First-principles data

Calculations on Fe<sub>5</sub>(PO<sub>4</sub>)<sub>4</sub> [#2] with HSE yield a theoretical direct gap E<sub>g</sub>^dir of 1.64 eV.
Calculations on a vacant silver site (Va<sub>Ag</sub>) in AgInW<sub>2</sub>O<sub>8</sub> [#13] (at the defect's most favorable μ limit) with r2SCAN with HSE06 band edges (remark: further charges may be stable) yield a defect formation energy of the 0 charge state for E<sub>F</sub> at the valence band edge of 1.54 eV and a defect formation energy of the -1 charge state for E<sub>F</sub> at the valence band edge of 2.28 eV.
Calculations on TaRu<sub>2</sub> [#62] with r²SCAN yield a real part ε<sub>1</sub> of the complex permittivity for 633 nm light of 14 and an imaginary part of the dielectric function at 633 nm of 33.
Calculations on UIr [#14] (+1.5% [010] uniaxial strain) with optPBE-vdW yield a magnetization M of 0.68 μ_B/atom. Experiment gives unstrained UIr (P21/c) a net moment of 0.25 μB/atom.
Calculations on Co<sub>2</sub>O(PO<sub>4</sub>) [#15] with r2SCAN+U yield an electron density-of-states effective mass of 9.4 m0, an effective DOS N<sub>c</sub> (T = 300 K) of 7.3e+20 per cm³, a ΔE to next CB (same spin) of 0.05 eV, a hole eff. mass of 2.2 m0, a hole DOS mass m<sub>dh</sub> of 3.8 m0 and an effective valence band density of states (300 K) of 1.9e+20 per cm³.
With r²SCAN, we obtain for Ta<sub>26</sub>C<sub>27</sub> [#225] (spin polarization neglected) a cell volume per atom of 11.3 Å3/atom.
With r2SCAN+U and HSE06, we obtain for beta-RbMnCl<sub>3</sub>·2H<sub>2</sub>O a strongest infrared line wavenumber of 3472 cm-1, an IR intensity of the most intense mode of 1635 km/mol, a sum of infrared (IR) band intensities of 6695 km/mol and an ω<sub>LO</sub>,max of 3659 cm-1.
Calculations on ordered AlSI<sub>0.5</sub>Br<sub>0.5</sub> [#8] with r2SCAN+D3(BJ) yield a min. optical phonon freq. at Γ (imag. as negative) of 38.84 cm-1.